First-principles data

Formula, Symmetry, Case, observed, Method, Remark, Result
amorphous SiO2, -, "interstitial Cl, mean over sites, Fermi level at the valence band's top, against Cl2 molecules", -, DFT-HSE06, this method failed its lab check; a learned potential made the glass; HSE06 spreads holes too much in silica, ΔE_f (charge state +1) -0.44 eV; ΔE_f (charge state 0) 1.26 eV; ΔE_f (charge state -1) 4.67 eV
CsLi(NH₂)₂, "P6₂22, hexagonal", -, -, DFT-r2SCAN, -, elastic stiffness C11 29.3 GPa; elastic stiffness C12 13.6 GPa; elastic stiffness C13 13.0 GPa; elastic stiffness C33 53.0 GPa; elastic stiffness C44 8.6 GPa
Sr₂FeSbO₆, "I4/m, tetragonal", "(100) facet, terminated by 2 O, with Sr₂FeSbO₂ beneath, from the bulk band edges", -, DFT-HSE06, -, surface ionization potential (IP) 7.17 eV
Bi₃InSe₆, "R3m, rhombohedral", p-type conduction, -, HSE06+SOC, -, "S (300 K, doping 1e+18 cm⁻³) 340 μV/K; S (300 K, doping 1e+19 cm⁻³) 165 μV/K; S (300 K, doping 1e+20 cm⁻³) 58 μV/K"
Pt₃NiS₈, "R3̄m, rhombohedral", +0.8% biaxial strain parallel to (101̄0), -, OFR2, -, "calculated direct gap E_g,dir 0.485 eV"
Ca₄PdO₆, "R3̄c, rhombohedral", T = 600 K, -, DFT-r2SCAN, -, κ_L along a in a single 100 nm grain 1.8 W/m·K; lattice thermal conductivity along the b axis within a single 100 nm grain 1.8 W/m·K; lattice contribution to the thermal conductivity along c within one grain of size 100 nm 2.7 W/m·K
Zr5NbFe4, P4/mmm, -, -, DFT-r2SCAN, -, largest sphere-integrated spin magnetisation 1.63 μB
tetragonal Ba₄As₂O(101) grown on trigonal CaMg₂Sb₂(0001), -, -, -, r²SCAN+rVV10, -, work of separation per unit area 0.982 J/m^2; shortest nearest-neighbour distance across the interface 1.90 Å; interface dipole Δ -1.38 eV
Hf₂Zr₃Se₄Te₆, "Cm, monoclinic", "freestanding sheet, 2-layer-thick film", -, rVV10, -, energy of cleavage 0.41 J/m^2
MgSO4·4H2O, P21/c, -, -, r²SCAN+rVV10, -, average partial charge on magnesium by Bader partitioning 1.78 e; average partial charge on hydrogen by Bader partitioning 0.64 e; average partial charge on sulfur by Bader partitioning 4.08 e; average partial charge on oxygen by Bader partitioning -1.37 e
Y₃Pt₂Ga₉, "Immm, orthorhombic", -, -, DFT-r2SCAN, -, shear modulus μ 60 GPa; modulus of elasticity 149 GPa
BaAgZn, "P6₃/mmc, hexagonal", -, -, DFT-r2SCAN, -, electric field gradient V_zz at Zn 6.52 ×10²¹ V/m²; Zn quadrupolar asymmetry parameter η_Q 0.00; magnitude of C_Q(Zn) 19.2 MHz; max. NQR freq. (Zn) 5.77 MHz
NiAs-type BaO, -, 3d5/2 core orbital of barium, -, DFT-HSE06, -, VBM-referenced binding energy (BE) 773.56 eV
PbZnTe₂, "P3m1, trigonal", "freestanding sheet, 1-layer", -, rVV10, -, electron effective mass 0.11 m_e
Pb₂NiPdO₆, "R3, rhombohedral", -, -, r²SCAN+U, -, energy above the hull (EAH) 84 meV atom⁻¹; ρ 9.02 g/cm³; formation energy with SOC -0.905 eV atom⁻¹
Gd₃InO₆, "R3̄, rhombohedral", T = 300 K, -, DFT-r2SCAN, -, κ_L along a in a single 100 nm grain 5.5 W/m·K; lattice thermal conductivity along the b axis within a single 100 nm grain 5.5 W/m·K; lattice contribution to the thermal conductivity along c within one grain of size 100 nm 4.7 W/m·K
LiNbO3-type LiReO₃, -, -, -, DFT-r2SCAN, -, Re 5d PDOS per atom integrated over occupied states 4.4; DOS-weighted average of E − E_F over occupied Re 5d states -5.09 eV; O 2p PDOS per atom integrated over occupied states 4.9; DOS-weighted average of E − E_F over occupied O 2p states -5.40 eV
YPt, "Cmcm, orthorhombic", compare: structure, -, RPBE against the same structure relaxed again, -, RPBE energy above the lower-energy polymorph in the attempt's report 10 meV atom⁻¹
Ho₃(SeO₃)₄F, "P6₃mc, hexagonal", -, -, DFT-r2SCAN, -, electric field gradient V_zz at F -3.46 ×10²¹ V/m²; F quadrupolar asymmetry parameter η_Q 0.00
TeO₂, "Fdd2, orthorhombic", "+3% (001) biaxial strain, out-of-plane dimension fixed", unstrained TeO2 (amorphous): optical gap 3.79 eV (bulk glass), PBE0, -, calculated E_gap 4.93 eV
Ti3CrIr2, Cmmm, -, -, DFT-r2SCAN, -, density of states at the Fermi level 0.25 per eV per atom
ThNF, "R3̄m, rhombohedral", C dopant on a N site, -, r²SCAN with HSE06 band edges, -, FWHM at 300 K of the luminescence from electron capture by a centre of charge 0 0.46 eV
monoclinic Ir₄Si₅(001) grown on orthorhombic Co₂Si(101), -, -, -, r²SCAN+rVV10, -, work of separation per unit area 4.36 J/m^2; shortest nearest-neighbour distance across the interface 2.21 Å; work function difference (Ir₄Si₅ minus Co₂Si) 0.08 eV
Ca3WO6, P21/c, -, "formation enthalpy -2930 kJ/mol (298 K, thermochemical tables)", DFT-r2SCAN, -, energy above the hull (EAH) 8 meV atom⁻¹; cohesive energy per atom 6.19 eV atom⁻¹; ρ 5.18 g/cm³; formation energy with SOC -3.054 eV atom⁻¹
Hf₂Co, "Fd3̄m, cubic", "(331) facet, spin polarization neglected", -, DFT-r2SCAN, -, surface energy 2.09 J/m^2
YMn₂Se₄, "Cmcm, orthorhombic", -, -, r²SCAN+SOC, -, theoretical maximum energy product 85 kJ/m³; magnetic polarization J (spin only) 0.68 T
NaBaInTe₃, "P2₁/m, monoclinic", -, -, r²SCAN+rVV10, -, magnitude of C_Q(Ba) 27.4 MHz; max. NQR freq. (Ba) 13.9 MHz; electric field gradient V_zz at In 6.43 ×10²¹ V/m²; In quadrupolar asymmetry parameter η_Q 0.92; magnitude of C_Q(In) 120 MHz; max. NQR freq. (In) 18.6 MHz
NbCu₂, "I4/mmm, tetragonal", -, -, DFT-PBEsol, -, formation energy from the elements 0.06 eV atom⁻¹
TiCrGe, "Pnma, orthorhombic", -, -, DFT-r2SCAN, -, elastic stiffness C44 90.9 GPa; elastic stiffness C55 78.5 GPa; elastic stiffness C66 112 GPa
CaLa₂Sn, "P4/mmm, tetragonal", -, -, DFT-r2SCAN, -, electric field gradient V_zz at Ca -0.16 ×10²¹ V/m²; Ca quadrupolar asymmetry parameter η_Q 0.00; magnitude of C_Q(Ca) 0.161 MHz; max. NQR freq. (Ca) 0.034 MHz; electric field gradient V_zz at La 9.73 ×10²¹ V/m²; La quadrupolar asymmetry parameter η_Q 0.22
La₃Ir₂In₃, "C2/m, monoclinic", -, -, DFT-r2SCAN, -, formation energy from the elements -0.74 eV atom⁻¹
V2AlC, R3m, -, "V2AlC (P63/mmc): resistivity 80 μΩ cm (polycrystal, 295 K, four-probe), resistivity 26 μΩ cm (295 K)", DFT-r2SCAN, -, resistivity ρ_a at T = 300 K 14 uOhm cm; resistivity ρ_c at T = 300 K 67 uOhm cm